formula  symmetry  system  method  remark  result  expt.
Rb2O2  Immm  (013) surface  r2SCAN meta-GGA  -  surface energy 0.3 J/m²  -
calcium pyrovanadate  C2/m  at 300 kelvin  r2SCAN meta-GGA  -  lattice thermal conductivity 3.8 W/(m K); isotopically pure lattice thermal conductivity 3.8 W/(m K); lattice thermal conductivity in 100 nm grains 3.0 W/(m K); lattice thermal diffusivity 1.8 mm²/s; isochoric heat capacity 2.10 MJ/(m³ K); heat capacity weighted anharmonic linewidth percent of frequency 3.5  -
KDy(C2O4)(SO4)·H2O  P21/c  -  r2SCAN+rVV10  -  volume 11 Å³ per atom  volume 12.27 Å³/atom (273 K, diffraction)
Ca2 La1 O6 Sb1  P21/c  mobile electrons  r2SCAN+SOC  -  highest power factor over relaxation time (with a coefficient of at least 100 microvolt per K, 300 K) 4.0 ×10¹⁰ W/(m K² s)  -
Heusler Ni2ZrIn  Fm-3m  -  r2SCAN meta-GGA  -  interband ε2 (0.5 eV) 47; interband ε2 (0.75 eV) 48; interband ε2 (1 eV) 21; interband ε2 (1.25 eV) 13; interband ε2 (1.5 eV) 12; interband ε2 (2 eV) 14  -
Hf1 S5 Sr2 Zn1  Cmc21  mobile electrons  HSE06+SOC  -  Seebeck coefficient at 300 K (doping 1e+18 per cm³) -474 μV/K; Seebeck coefficient at 300 K (doping 1e+19 per cm³) -280 μV/K; Seebeck coefficient at 300 K (doping 1e+20 per cm³) -113 μV/K; Seebeck coefficient at 300 K (doping 1e+21 per cm³) -18 μV/K  -
Au2 Pt3 Sr1  P6/mmm  -  r2SCAN meta-GGA  -  mean Bader charge (Sr) 1.51 e; mean Bader charge (Pt) -0.34 e; mean Bader charge (Au) -0.25 e  -
Ge3Si13  P1  (010) surface  r2SCAN meta-GGA  -  surface energy 1.5 J/m²  -
NpAu2Si2  I4/mmm  -  r2SCAN meta-GGA  -  density of states within about 0.4 eV of the Fermi level 0.663 states/eV per atom; spin polarisation near the Fermi level 62.06 %; largest spin moment on one atom 3.794 μB  -
CaIrGaMg  R3m  -  PET-OMAD-S (machine-learned potential)  -  lowest optical phonon at the zone centre (negative if imaginary) 97.13 cm⁻¹  -
Au1 Na1 O1  I4/mmm  -  r2SCAN meta-GGA  -  mean electron mass 0.57 electron masses  -
Br8 Cd1 Pb1 Sn2  P2/m  -  r2SCAN+rVV10  -  mean Bader charge (Pb) 1.22 e; mean Bader charge (Cd) 1.10 e; mean Bader charge (Sn) 1.22 e; mean Bader charge (Br) -0.60 e  -
lead zirconium oxide  R-3c  -  r2SCAN meta-GGA  -  mean Bader charge (Pb) 1.39 e; mean Bader charge (Zr) 2.67 e; mean Bader charge (O) -1.35 e  -
Y2(CN2)3  C2/m  -  r2SCAN meta-GGA  -  electron density of states mass 2.8 m_e; effective density of conduction states at 300 K 1.1e+20 per cm³; distance to the next conduction band 1.11 eV; hole mass 1.9 m_e; hole density of states mass 3.4 m_e; effective density of valence states at 300 K 1.6e+20 per cm³  -
K2 Np1 O6 Sn1  Fm-3m  -  r2SCAN shifted to the HSE06 gap  -  refractive index at long wavelengths 2.05; electronic permittivity 4.20; refractive index at 589 nm 2.12; Abbe number 20; onset of direct absorption at 1 per μm 4.06 eV; computed onset above band gap 0.77 eV  -
Co1 O8 Tc2  P-3m1  -  r2SCAN+U+rVV10  has imaginary modes  most imaginary phonon frequency -41 cm-1; highest phonon frequency 1012 cm-1; highest longitudinal phonon frequency at gamma 1008 cm-1  -
Ag1 La4 Na1 O8  Cmmm  spin polarization neglected  r2SCAN meta-GGA  -  energy of formation -2.9 eV per atom  -
Cl2 Ni2 O3 Te1  P21/m  -  r2SCAN+U+rVV10  -  volume 16 Å³ per atom  -
O5 S2 Tb2 Ti2  I4/mmm  at 300 kelvin  r2SCAN meta-GGA  -  median speed (heat carriers along the best direction) 2.7 km/s; median lifetime (heat carriers along the best direction) 8.9 ps  -
Be2 Ge2 P3 Sb1  C2  -  PET-OMat-S (machine-learned potential)  -  shear modulus (Hill average) 52.09 GPa; Young's modulus (Hill average) 125.4 GPa; Poisson's ratio (Hill average) 0.204; longitudinal speed of sound in a polycrystal 5.911 km/s; transverse speed of sound in a polycrystal 3.605 km/s; elastic Debye temperature 439.8 K  -
As2 Cs1 Mg4 P1  P4/mmm  -  DFT (PBEsol)  doubtful  static permittivity 14  -
hafnium dioxide  Pca21  yttrium on the hafnium site paired with tantalum on the hafnium site  r2SCAN meta-GGA  some electrons of Ta_Hf–Y_Hf(-4) may be the host's own; some electrons of Ta_Hf(-3) may be the host's own  binding energy (positive if they attract) (Ta_Hf(-3) + Y_Hf(-1) → Ta_Hf–Y_Hf(-4)) -0.23 eV  -
CsErMnBr6  P312  -  HSE06 hybrid DFT  4f moments left out  sizes of the largest moments within atomic spheres (Mn) 4.57 μB  -
Fe1 Ga5 Zr1  P4/mmm  -  r2SCAN meta-GGA  -  net moment 0.0 μB per atom  -
B1 Br2 K1 O3 Zn2  R32  at 300 kelvin  r2SCAN meta-GGA  -  median speed (heat carriers) 1.6 km/s  -
Bi1 F6 Fe1  R-3  -  r2SCAN+U  -  shear modulus 18.2 GPa; Young's modulus 39.0 GPa; Poisson ratio 0.07; density 5.17 g/cm³; hydrostatic bulk modulus 11.6 GPa; universal anisotropy index 6.5  -
Ca2 Se3 Sr1  P-3m1  hydrogen at an interstitial site  HSE06 hybrid DFT  -  transition level above valence band (+1/-1) 1.65 eV; transition level below conduction band (+1/-1) 1.32 eV  -
Br4 Na2 Pb1  Cmmm  -  r2SCAN+rVV10  -  hole mass (along b) 1.3 m_e; hole mass (along a) 1.7 m_e; hole mass (along c) 2.4 m_e  -
AlAs/GaAs0.75Sb0.25 on AlAs(001)  -  -  HSE06+SOC  -  electron barrier from the first layer into the second -0.087 eV; hole barrier from the first layer into the second -0.975 eV; computed first layer's gap 1.992 eV; computed second layer's gap 0.931 eV  -
C13H10CdCl2N6  P-1  -  HSE06 hybrid DFT  -  computed band gap 3.8 eV  -
Al1 Ba2 Sc1 Te5  Cmc21  -  r2SCAN+rVV10  -  elastic constant (C11) 73.8 GPa; elastic constant (C12) 19.3 GPa; elastic constant (C13) 26.5 GPa; elastic constant (C22) 42.8 GPa; elastic constant (C23) 26.4 GPa; elastic constant (C33) 46.6 GPa  -
Ba2YTaO6  I4/m  electrons  r2SCAN+SOC  -  Seebeck coefficient at 600 K (doping 1e+18 per cm³) -688 μV/K; Seebeck coefficient at 600 K (doping 1e+19 per cm³) -490 μV/K; Seebeck coefficient at 600 K (doping 1e+20 per cm³) -298 μV/K; Seebeck coefficient at 600 K (doping 1e+21 per cm³) -130 μV/K  -